DFT-r2SCAN run on rhombohedral lanthanum rhodium hydride LaRhH6 [R-3m] finished: softest optical mode frequency at q = 0 (negative if unstable) = 79.11 cm^-1, coefficient of linear expansion at 300 K averaged over the three principal axes = 11.12 ppm/°C, linear thermal expansion coefficient perpendicular to the c axis at 300 K = 14.97 ppm/°C, CTE ∥ c at 300 K = 3.419 ppm/°C, Grüneisen parameter at 300 K = 1.149, isobaric heat capacity at 300 K = 91.20 J/(mol K)
DFT-r2SCAN run on tetragonal magnesium lead phosphide MgPbP2 [I-42d] finished: softest optical mode frequency at q = 0 (negative if unstable) = 61.49 cm^-1, coefficient of linear expansion at 300 K averaged over the three principal axes = 4.465 ppm/°C, Grüneisen parameter at 300 K = 0.520, isobaric heat capacity at 300 K = 90.04 J/(mol K), entropy at 298.15 K = 125.00 J/(mol K)
DFT-r2SCAN run on orthorhombic Ga2Al2As3Bi [Cmm2] finished: softest optical mode frequency at q = 0 (negative if unstable) = 61.91 cm^-1, coefficient of linear expansion at 300 K averaged over the three principal axes = 5.361 ppm/°C, Grüneisen parameter at 300 K = 0.678, isobaric heat capacity at 300 K = 183.92 J/(mol K), entropy at 298.15 K = 261.60 J/(mol K)
PET-OMAD-S (machine-learned potential) run on monoclinic GaAl3PN3 [Pm] finished: softest optical mode frequency at q = 0 (negative if unstable) = 144.6 cm^-1, coefficient of linear expansion at 300 K averaged over the three principal axes = 4.653 ppm/°C, Grüneisen parameter at 300 K = 0.879, isobaric heat capacity at 300 K = 143.20 J/(mol K), entropy at 298.15 K = 123.12 J/(mol K)
DFT-r2SCAN run on MoAs2 [C2/m], at 10 GPa finished: softest optical mode frequency at q = 0 (negative if unstable) = 152.9 cm^-1, coefficient of linear expansion at 300 K averaged over the three principal axes = 5.988 ppm/°C, Grüneisen parameter at 300 K = 1.464, isobaric heat capacity at 300 K = 69.54 J/(mol K), entropy at 298.15 K = 81.69 J/(mol K)
DFT-PBEsol run on monoclinic lanthanum indium oxide LaInO3 [P2_1/m] finished: softest optical mode frequency at q = 0 (negative if unstable) = 83.96 cm^-1, coefficient of linear expansion at 300 K averaged over the three principal axes = 6.231 ppm/°C, Grüneisen parameter at 300 K = 0.602, isobaric heat capacity at 300 K = 104.75 J/(mol K), entropy at 298.15 K = 122.55 J/(mol K) [measured: LaInO3 (Pnma): linear thermal expansion coefficient = 8.4 10⁻⁶/K (polycrystal, 300 to 1100 K, quartz dilatometer)]
PET-OMAD-S (machine-learned potential) run on cubic Ti4BN3 [Pm-3m] finished: softest optical mode frequency at q = 0 (negative if unstable) = 244.6 cm^-1, coefficient of linear expansion at 300 K averaged over the three principal axes = 7.239 ppm/°C, Grüneisen parameter at 300 K = 1.749, isobaric heat capacity at 300 K = 143.52 J/(mol K), entropy at 298.15 K = 110.96 J/(mol K)
DFT-r2SCAN run on tetragonal intermetallic RuTi2 [I4/mmm] finished: softest optical mode frequency at q = 0 (negative if unstable) = 209.6 cm^-1, coefficient of linear expansion at 300 K averaged over the three principal axes = 7.879 ppm/°C, linear thermal expansion coefficient perpendicular to the c axis at 300 K = 7.585 ppm/°C, CTE ∥ c at 300 K = 8.467 ppm/°C, Grüneisen parameter at 300 K = 1.606, isobaric heat capacity at 300 K = 71.34 J/(mol K)
PET-OMAD-S (machine-learned potential) run on SrCaS2 [R-3m] finished: softest optical mode frequency at q = 0 (negative if unstable) = 129.2 cm^-1, coefficient of linear expansion at 300 K averaged over the three principal axes = 12.23 ppm/°C, linear thermal expansion coefficient perpendicular to the c axis at 300 K = 12.18 ppm/°C, CTE ∥ c at 300 K = 12.33 ppm/°C, Grüneisen parameter at 300 K = 1.283, isobaric heat capacity at 300 K = 94.92 J/(mol K)
DFT-r2SCAN run on BAl4As4Sb [Imm2] finished: softest optical mode frequency at q = 0 (negative if unstable) = 59.41 cm^-1, coefficient of linear expansion at 300 K averaged over the three principal axes = 4.452 ppm/°C, Grüneisen parameter at 300 K = 0.630, isobaric heat capacity at 300 K = 217.4 J/(mol K), entropy at 298.15 K = 272.1 J/(mol K)
DFT-r2SCAN run on Mg5SSe4 [Immm] finished: softest optical mode frequency at q = 0 (negative if unstable) = 97.01 cm^-1, coefficient of linear expansion at 300 K averaged over the three principal axes = 16.76 ppm/°C, Grüneisen parameter at 300 K = 1.788, isobaric heat capacity at 300 K = 239.5 J/(mol K), entropy at 298.15 K = 315.2 J/(mol K)
DFT-r2SCAN run on tetragonal LaAgOS [P4/nmm] finished: softest optical mode frequency at q = 0 (negative if unstable) = 32.79 cm^-1, coefficient of linear expansion at 300 K averaged over the three principal axes = 16.41 ppm/°C, Grüneisen parameter at 300 K = 1.878, isobaric heat capacity at 300 K = 93.28 J/(mol K), entropy at 298.15 K = 134.36 J/(mol K)
DFT-r2SCAN run on tetragonal ordered Mg0.25Cd0.75Te [I-42m] finished: softest optical mode frequency at q = 0 (negative if unstable) = 39.17 cm^-1, coefficient of linear expansion at 300 K averaged over the three principal axes = 5.476 ppm/°C, Grüneisen parameter at 300 K = 0.569, isobaric heat capacity at 300 K = 48.42 J/(mol K), entropy at 298.15 K = 90.56 J/(mol K)
PET-OMAD-S (machine-learned potential) run on cubic intermetallic MgYAg2 [Fm-3m] finished: softest optical mode frequency at q = 0 (negative if unstable) = 78.15 cm^-1, coefficient of linear expansion at 300 K averaged over the three principal axes = 17.77 ppm/°C, Grüneisen parameter at 300 K = 1.899, isobaric heat capacity at 300 K = 99.20 J/(mol K), entropy at 298.15 K = 167.44 J/(mol K)
DFT-r2SCAN run on tetragonal ordered MgS0.2Te0.8 [I-4m2] finished: softest optical mode frequency at q = 0 (negative if unstable) = 43.19 cm^-1, coefficient of linear expansion at 300 K averaged over the three principal axes = 5.143 ppm/°C, Grüneisen parameter at 300 K = 0.511, isobaric heat capacity at 300 K = 46.50 J/(mol K), entropy at 298.15 K = 72.00 J/(mol K)
DFT-PBEsol run on alpha-SnS [Pnma], at 4.5 GPa finished: softest optical mode frequency at q = 0 (negative if unstable) = 34.19 cm^-1, coefficient of linear expansion at 300 K averaged over the three principal axes = 10.01 ppm/°C, Grüneisen parameter at 300 K = 1.040, isobaric heat capacity at 300 K = 47.68 J/(mol K), entropy at 298.15 K = 73.96 J/(mol K) [measured: SnS (Pnma) at ambient pressure: heat capacity = 11.8 cal/(mol K) (298 K), standard entropy = 77 J/(mol K) (298.15 K, evaluated compilation); SnS (α, Pnma) at ambient pressure: linear thermal expansion coefficient = 14.1 10⁻⁶/K (300 K, average over axes)]
DFT-r2SCAN run on HfO2 [P42/nmc], at 5 GPa finished: softest optical mode frequency at q = 0 (negative if unstable) = 102.4 cm^-1, coefficient of linear expansion at 300 K averaged over the three principal axes = 8.387 ppm/°C, linear thermal expansion coefficient perpendicular to the c axis at 300 K = 7.247 ppm/°C, CTE ∥ c at 300 K = 10.67 ppm/°C, Grüneisen parameter at 300 K = 1.982, isobaric heat capacity at 300 K = 56.46 J/(mol K) [measured: HfO2 (monoclinic, baddeleyite type, P21/c) at ambient pressure: linear thermal expansion coefficient = 5.85 10⁻⁶/K; HfO2 (phase not stated) at ambient pressure: linear thermal expansion coefficient = 6.5 10⁻⁶/K (298 to 573 K, typical insulator ceramic), linear thermal expansion coefficient = 6.5 10⁻⁶/K (technical insulator ceramic), heat capacity = 60.3 J/(mol K) (298 K)]
DFT-PBEsol run on orthorhombic La2AsSe [Pmmn] finished: softest optical mode frequency at q = 0 (negative if unstable) = 64.57 cm^-1, coefficient of linear expansion at 300 K averaged over the three principal axes = 9.658 ppm/°C, Grüneisen parameter at 300 K = 1.488, isobaric heat capacity at 300 K = 98.88 J/(mol K), entropy at 298.15 K = 157.68 J/(mol K)
DFT-r2SCAN run on monoclinic ordered Ge0.5Si0.5O2 [P2/c] finished: softest optical mode frequency at q = 0 (negative if unstable) = 217.8 cm^-1, coefficient of linear expansion at 300 K averaged over the three principal axes = 4.258 ppm/°C, Grüneisen parameter at 300 K = 1.247, isobaric heat capacity at 300 K = 45.78 J/(mol K), entropy at 298.15 K = 30.12 J/(mol K)
PET-OMAD-S (machine-learned potential) run on tetragonal magnesium cadmium sulfide MgCd2S3 [I-4m2] finished: softest optical mode frequency at q = 0 (negative if unstable) = 50.85 cm^-1, coefficient of linear expansion at 300 K averaged over the three principal axes = 4.418 ppm/°C, Grüneisen parameter at 300 K = 0.490, isobaric heat capacity at 300 K = 136.98 J/(mol K), entropy at 298.15 K = 198.60 J/(mol K)
DFT-r2SCAN run on rhombohedral ordered Sr0.5Ca0.5Te [R-3m] finished: softest optical mode frequency at q = 0 (negative if unstable) = 86.42 cm^-1, coefficient of linear expansion at 300 K averaged over the three principal axes = 15.07 ppm/°C, linear thermal expansion coefficient perpendicular to the c axis at 300 K = 15.29 ppm/°C, CTE ∥ c at 300 K = 14.62 ppm/°C, Grüneisen parameter at 300 K = 1.470, isobaric heat capacity at 300 K = 49.60 J/(mol K)
PET-OMAD-S (machine-learned potential) run on AuAgSn [F-43m] finished: softest optical mode frequency at q = 0 (negative if unstable) = 108.9 cm^-1, coefficient of linear expansion at 300 K averaged over the three principal axes = 17.29 ppm/°C, Grüneisen parameter at 300 K = 2.383, isobaric heat capacity at 300 K = 75.99 J/(mol K), entropy at 298.15 K = 147.69 J/(mol K)
DFT-PBEsol run on rhombohedral thallium indium sulfide TlInS2 [R3m] finished: softest optical mode frequency at q = 0 (negative if unstable) = 50.59 cm^-1, coefficient of linear expansion at 300 K averaged over the three principal axes = 18.06 ppm/°C, linear thermal expansion coefficient perpendicular to the c axis at 300 K = 10.86 ppm/°C, CTE ∥ c at 300 K = 32.47 ppm/°C, Grüneisen parameter at 300 K = 1.724, isobaric heat capacity at 300 K = 97.52 J/(mol K)
PET-OMAD-S (machine-learned potential) run on tetragonal intermetallic NiCu2Zn [P4/mmm] finished: softest optical mode frequency at q = 0 (negative if unstable) = 167.2 cm^-1, coefficient of linear expansion at 300 K averaged over the three principal axes = 14.43 ppm/°C, Grüneisen parameter at 300 K = 2.011, isobaric heat capacity at 300 K = 96.08 J/(mol K), entropy at 298.15 K = 123.36 J/(mol K)